First-principles data

formula & symmetry & system & method & remark & result & lab value \\
\hline
Ag$_2$Al$_2$TeSe$_3$ & C2 & - & r²SCAN+rVV10 and r²SCAN & signs depend on the cell's orientation & piezoelectric polarisation per unit strain, e$_{34}$ -0.16 C/m2; piezoelectric polarisation per unit strain, e$_{36}$ -0.17 C/m2 & - \\
LiNbB$_4$ & Immm & spin-orbit: if heavy & r²SCAN with the coupling to phonons & - & γ (r2SCAN, with SOC correction if any) 3.65 mJ/(mol K²) & - \\
HfCuGa & P6$_3$mc & - & MS2 & - & formation energy per atom -0.46 eV/atom & - \\
YNi2Al5 & Immm & - & DFT-r2SCAN & - & absorption cross section per particle volume (C$_{abs}$/V) for a small sphere immersed in water, 400 to 700 nm 12 μm²/μm³; absorption cross section per particle volume (C$_{abs}$/V) for a small sphere immersed in water, 700 to 1350 nm 5.8 μm²/μm³ & - \\
Sr$_2$CrPaS$_6$ & P2$_1$/c & - & DFT-r2SCAN & - & net magnetization 0.00 μB per atom & - \\
CoPO4 & Pna21 & - & DFT-HSE06 & - & max. abs. magnetic moment per Co atom (within atomic spheres) 2.98 μB; max. abs. magnetic moment per O atom (within atomic spheres) 0.13 μB & CoPO4 (Pnma): ordered moment = 3.1 μB (for Co, neutron powder diffraction) \\
Ni$_3$Au$_2$Ga$_2$ & C2/m & keeping the Pd$_3$Au$_2$Ga$_2$ lattice & BEEF-vdW & - & average DOS within approximately ±0.2 eV of the Fermi level 0.647 states/eV per atom & - \\
PuGa$_2$ & P6/mmm & - & DFT-PBEsol & doubtful: the average over energy may be far from the value at the Fermi level itself, and can even change the other way & average DOS within approximately ±0.2 eV of the Fermi level 2.034 states/eV per atom & - \\
Cu$_2$InBSe$_4$ & I-4 & In on the Cu site, 2c site at fractional coordinates (0, 0.5, 0.25), growth optimized for forming this defect & r²SCAN with HSE06 band edges & - & midgap formation energy 2.21 eV & - \\
ferroelectric orthorhombic hafnium oxide & - & Mo on the Hf site & r²SCAN with HSE06 band edges & - & number of singly occupied orbitals in the -4 charge state 0.00 & - \\
YNi$_2$Al$_3$ & Cmcm & - & DFT-r2SCAN & - & Bader volume averaged over Y sites 16.9 Å^3; Bader volume averaged over Ni sites 23.4 Å^3; Bader volume averaged over Al sites 10.7 Å^3 & - \\
Y$_3$Zn$_2$CdIn$_6$ & C2/m & uniaxial strain ε = +1% along [010] & DFT-r2SCAN & - & lowest zone-center optical phonon frequency (negative if imaginary) 44.08 cm⁻¹ & - \\